{"formula": "AlWGe", "sg": "No. 153", "xc": "r2SCAN", "mean atomic volume [Å3/atom]": 14.9}
{"formula": "niobium indium carbide MAX phase", "xc": "LDA", "remark": "doubtful: it includes the strain energy of another functional's geometry", "formation energy per atom [eV per atom]": -0.52}
{"formula": "CdSiSe2S", "sg": "No. 20", "xc": "HSE06", "calculated E_gap [eV]": 3.19}
{"formula": "MoRb2Se4", "sg": "No. 11", "xc": "an optimally tuned hybrid with spin-orbit coupling", "calculated E_gap [eV]": 2.27}
{"formula": "MgPH", "sg": "No. 5", "xc": "HSE06", "calculated E_gap [eV]": 2.87}
{"formula": "ordered W0.5Mo0.5S2", "sg": "No. 187", "case": "under uniaxial strain of +2% in the [11-20] direction, other dimensions fixed", "xc": "GFN1-xTB (tight binding)", "remark": "doubtful: it relaxed to a cell whose proportions differ from the given one's by over 8%", "directional harmonic mean hole mass ⟨1/m_h*⟩⁻¹ [m_0]": 0.708, "strain energy [meV per atom]": 3.628, "σ (uniaxial, tension positive) [GPa]": 3.284}
{"formula": "NbAg3S4", "sg": "No. 215", "xc": "AM05+U", "calculated E_gap [eV]": 1.68}
{"formula": "Th2BeO4Se", "sg": "No. 57", "xc": "HSE06", "calculated minimum direct band gap [eV]": 4.21, "calculated band gap including spin-orbit coupling [eV]": 4.11, "density ρ [g/cm^3]": 8.91, "E_compound − E_competing phases [meV per atom]": 71}
{"formula": "AgLaF4", "sg": "No. 11", "xc": "r2SCAN", "mean atomic volume [Å3/atom]": 14.8}
{"formula": "VNbMgLiO4", "sg": "No. 62", "xc": "r2SCAN", "density ρ [g/cm^3]": 5.22, "cohesive energy (E_coh) [eV per atom]": 5.78, "density of states at the Fermi level [per eV per atom]": 0.17}
{"formula": "WSSe", "sg": "No. 160", "case": "nanosheet, 4 layers thick", "xc": "PET-OMat-S+D3(BJ) (machine-learned potential)", "energy of cleavage [J/m²]": 0.57}
{"formula": "CdHgK", "sg": "No. 53", "xc": "r2SCAN", "density ρ [g/cm^3]": 6.19, "cohesive energy (E_coh) [eV per atom]": 0.99, "density of states at the Fermi level [per eV per atom]": 0.57}
{"formula": "Al6CuRu2", "sg": "No. 12", "xc": "PET-OMAD-S (machine-learned potential)", "bulk modulus K [GPa]": 135}
{"formula": "Al2ScN3", "sg": "No. 156", "case": "+3% axial strain in the [0001] direction", "xc": "GW (G₀W₀@PBE)", "calculated E_g (direct) [eV]": 4.138}
{"formula": "TiSiN", "sg": "No. 119", "xc": "PBEsol", "mean atomic volume [Å3/atom]": 11.0}
{"formula": "ZnAl2", "sg": "Immm", "xc": "r2SCAN", "formation energy per atom [eV per atom]": 0.05}
{"formula": "M'-type lutetium orthotantalate", "xc": "HSE06", "calculated E_gap [eV]": 5.74}
{"formula": "WNbTi2Zr2N6", "sg": "No. 156", "case": "superlattice with a 2 + 2 repeat", "xc": "r2SCAN", "formation energy per atom [eV per atom]": -1.44}
{"formula": "AsPS3", "sg": "No. 1", "xc": "r2SCAN+D4", "lowest optical phonon frequency at Γ [cm-1]": 53, "frequency of the highest optical mode at the Γ point (LO–TO splitting included) [cm-1]": 477}
{"formula": "AlGaNAs", "sg": "No. 156", "case": "Si_Ga defect (4-fold site), 1/8 substitution", "xc": "PBEsol", "length of lattice vector a [Å]": 3.564, "c [Å]": 11.77, "mean dopant-site bond length (CN = 4) [Å]": 2.295, "lattice volume change on a per-atom basis [%]": -0.226}
{"formula": "HfO2: monoclinic HfO2 with 1 N and 1 Si added, and 1 O removed, in charge state +2, structure b8c189", "xc": "PBEsol", "energy relative to the starting structure [eV]": 0.74}
{"formula": "rubidium hexafluorozirconate", "sg": "No. 164", "xc": "r2SCAN", "formation energy per atom [eV per atom]": -3.68}
{"formula": "Ta3ZrC4", "sg": "No. 123", "xc": "PBEsol with the coupling to phonons", "linear specific heat coefficient [mJ/(mol K²)]": 10.00}
{"formula": "AlInO3", "sg": "No. 161", "xc": "PBE", "G_H [GPa]": 94.39, "VRH Young's modulus [GPa]": 238.4, "single-crystal elastic constant C11 [GPa]": 351.5, "single-crystal elastic constant C12 [GPa]": 142.8, "single-crystal elastic constant C13 [GPa]": 81.35}
{"formula": "Nb2O", "sg": "P-31m", "xc": "r2SCAN", "density ρ [g/cm^3]": 8.17, "E_compound − E_competing phases [meV per atom]": 187, "cohesive energy (E_coh) [eV per atom]": 6.53, "density of states at the Fermi level [per eV per atom]": 0.42}
{"formula": "(001)-oriented B20 ruthenium monosilicide surface", "case": "7.0 Å thick", "xc": "LDA", "⟨d_NN⟩ [Å]": 2.394, "film thickness (nucleus to nucleus) [Å]": 5.381, "separation of the closest pair of atoms [Å]": 2.379}
{"formula": "elemental barium-I", "xc": "PET-MAD-S 1.6 (machine-learned potential)", "mean atomic volume [Å3/atom]": 63.0, "experiment": "volume = 63.44 Å³/atom (300 K, diffraction)"}
{"formula": "lithium borofluoride", "sg": "No. 4", "xc": "r2SCAN, of the electrons alone, at long wavelengths", "refraction index": 1.344, "double refraction": 0.000}
{"formula": "Sc2CI2", "sg": "No. 166", "xc": "optB86b-vdW", "sliding energy barrier [meV/Å^2]": 1.10}
{"formula": "Co3Fe2Sc", "sg": "No. 123", "xc": "r2SCAN", "maximum local moment m_max [μ_B]": 3.06, "magnetization [T]": 1.53, "spin polarization ratio at the Fermi energy (absolute value) [%]": 74, "energy by which FM order is favored over the best competing order [meV per magnetic atom]": 22}
{"formula": "strontium metavanadate", "sg": "No. 12", "case": "gap: HSE06", "xc": "the Bethe-Salpeter equation (on r2SCAN's bands)", "E_b^BSE (lowest singlet exciton) [eV]": 2.187, "energy offset ΔE of the lowest optically bright exciton from the lowest singlet state [meV]": 411, "total oscillator strength of the lowest bright exciton [per nm³]": 0.13, "oscillator strength of the first bright exciton along its strongest polarization direction [per nm³]": 0.4, "exciton singlet–triplet splitting [meV]": 170.2}
{"formula": "NaWSbO6", "sg": "R3", "xc": "r2SCAN", "density ρ [g/cm^3]": 6.41, "E_compound − E_competing phases [meV per atom]": 59, "cohesive energy (E_coh) [eV per atom]": 5.14}